## O1-CoO₂, isolated sheet, 3L
PBE+D3(BJ) results
cleavage energy: 0.35 J/m2

## tetragonal Ir₂OsFeMn₆ in #109
r2SCAN results
mass density: 11.72 g cm⁻³
energy relative to competing phases: 46 meV atom⁻¹
crystal binding energy relative to isolated atoms: 4.88 eV atom⁻¹
N(EF): 0.49 per eV per atom

## monoclinic TiHCl₂ in #15
r²SCAN+U+rVV10 results
cell volume per atom: 19.3 Å³ per atom

## monoclinic CrAuS₄ in #10
r2SCAN results
maximum atomic magnetic moment μ_max: 2.69 μB
volume magnetization μ0M: 0.00 T
energy of the lowest non-ferromagnetic order relative to the ferromagnetic state: -24 meV per magnetic atom

## rhombohedral SbSiTe₃ in #148
r²SCAN+rVV10 results
mass density: 5.46 g cm⁻³
energy relative to competing phases: -37 meV atom⁻¹
crystal binding energy relative to isolated atoms: 3.16 eV atom⁻¹

## cubic ThSe₂(110) slab in #225
r²SCAN+rVV10 results
surface formation energy: 0.74 J/m2

## rock-salt CaS in Fm-3m, at 4 GPa
SevenNet-l3i5 (machine-learned potential) results
cell volume per atom: 22.0 Å³ per atom
measured: CaS (Fm-3m) at ambient pressure: volume = 23.03 Å³/atom (diffraction)

## tetragonal ThCl₄ in #141, compare: structure
RPBE against the same structure results
RPBE energy above the lower-energy polymorph in the attempt's report: 4 meV atom⁻¹

## tetragonal AlB₂N₂P in #119, -1.2% uniaxial deformation along [100]
PBEsol results
calculated band gap: 0.73 eV

## cubic In₂Li in #216
PBEsol results
logarithmically averaged phonon energy ħω_log: 7.6 meV
clean-limit London penetration depth: 41 nm
coherence length ξ of the defect-free superconductor: 784 nm
relative spread of the superconducting gap Δk across the Fermi surface: 18 %
twice the first moment of the Eliashberg function α²F(ω): 118 meV²

## γ′-Fe₄C in #221, antiferromagnetic order between adjacent (111) planes
PBE results
mass density: 7.221 g cm⁻³
mean distance to the closest neighbouring atom: 2.042 angstrom

## rhombohedral NiClI in #160
PBE+D3(BJ) results
C33: 31.12 GPa
C44: 6.85 GPa
isotropic Poisson ratio (VRH): 0.270

## trigonal ZnCu₅(101̄0) slab in #164, 8.8 Å thin film
PBEsol results
surface formation energy: 1.61 J/m2

## rhombohedral RhKTe₂ in #166, temperature: 300
self-consistent phonons (a learned potential corrected by r²SCAN+rVV10, on DFT's structure as the potential relaxed it when warm) results
lowest static phonon frequency in the supercell at 300 K (SCPH, r2SCAN-corrected potential): 29 cm^-1
SCPH static frequency of the lowest cell-doubling phonon at 300 K with an r2SCAN-corrected MLIP: 29 cm^-1
static ω(Γ) of the lowest optical branch at T = 300 K (SCPH, ML potential corrected to r2SCAN): 91 cm^-1
SCPH static frequency of the lowest Γ-point optical mode (if polar) at 300 K with an r2SCAN-corrected MLIP: 91 cm^-1
anharmonicity measure σ at 300 K from SCPH with an r2SCAN+rVV10-corrected potential: 0.20
volume at 300 K from SCPH with an r2SCAN-corrected machine-learned potential: 27.98 Å³ per atom

## trigonal ScMgTe₂ in #164
r2SCAN results
magnetic moment: 0.00 μB per atom

## Na2Zn3O4 in C2/m
r2SCAN results
mass density: 4.56 g cm⁻³
energy relative to competing phases: 8 meV atom⁻¹
crystal binding energy relative to isolated atoms: 3.58 eV atom⁻¹

## trigonal GaInSSe in #156, isolated sheet, 2L
PET-MAD-S 1.6+D3(BJ) (machine-learned potential) results
cleavage energy: 0.32 J/m2

## rhombohedral GdNaS₂ in #166
PBE results
B0: 43 GPa

## tetragonal CuRhMo₂ in #99
PET-OMat-S (machine-learned potential) results
lowest zone-centre optic mode frequency (negative when imaginary): -67.23 cm^-1

## δ-Al3Ni2 in P-3m1, at 2 GPa
r2SCAN results
DOS within ~0.2 eV of EF: 0.233 states/eV per atom
direction-averaged Drude plasma frequency: 5.411 eV
in-plane Drude plasma frequency: 5.821 eV
c-axis Drude plasma frequency: 4.477 eV
orientationally averaged ρλ figure of merit: 14.19 10⁻¹⁶ Ω m²
ρ0λ within the basal plane: 12.21 10⁻¹⁶ Ω m²

## Fe4F13 in P4/mmm
r²SCAN+U results
mass density: 3.45 g cm⁻³
energy relative to competing phases: 26 meV atom⁻¹

## Sc2AlN3 in P-3m1, +3% biaxial strain in the (10-10) plane, other dimensions held
LDA results
calculated band gap: 0.38 eV

## triclinic KCsSbCl₆ in #2
HSEsol results
calculated direct band gap: 1.23 eV
mass density: 3.04 g cm⁻³

## delafossite AlAgO₂ in #166, gap: HSE06, wavelength: 532, thickness: 500
r²SCAN with independent particles and HSE06's gap results
ion-clamped dielectric constant within the independent-particle approximation (IPA): 4.92

## tetragonal FeNF₃ in #109
r²SCAN+U results
mass density: 3.00 g cm⁻³

## tetragonal ordered Mg₀.₅Hg₀.₅Se in #115
PET-MAD-S 1.6 (machine-learned potential) results
B0: 46 GPa

## monoclinic Li₂TeO₃ in #14
r²SCAN+rVV10 results
hole effective mass in the heaviest direction: 4.02 mₑ
separation ΔE between the top valence band and the next lower band at the hole band edge: 0.40 eV
minimum CB to CB+1 separation ΔE_min around the CBM: 0.00 eV
smallest separation ΔE_min to the next band for near-edge hole states: 0.20 eV
absolute CBM offset between spin channels: 0.00 eV
abs(Ev↑ − Ev↓): 0.00 eV

## cubic RuWGe₂ in #225
r2SCAN results
lowest zone-centre optic mode frequency (negative when imaginary): 37.91 cm^-1

## orthorhombic NO₃Br in #19
r²SCAN+rVV10 results
mass density: 3.09 g cm⁻³
energy relative to competing phases: 39 meV atom⁻¹
crystal binding energy relative to isolated atoms: 3.08 eV atom⁻¹

## hexagonal ordered Sr₀.₅Ca₀.₅Cu in #187
phonons alone in r²SCAN, at 300 K results
electron MFP at 300 K from r²SCAN: 16.1 nm

## Na6PdI8 in Fm-3m, double counting: following, kelvin: 600
PBEsol+DMFT at 600 K, paramagnetic results
largest long-lived local moment along one axis in paramagnetic DMFT: 1.1 μB
largest instantaneous local magnetic moment along one axis from DMFT: 1.27 μB

## double perovskite OsBa₂NaO₆
r2SCAN results
mass density: 6.84 g cm⁻³
energy relative to competing phases: -81 meV atom⁻¹
crystal binding energy relative to isolated atoms: 5.24 eV atom⁻¹
N(EF): 0.38 per eV per atom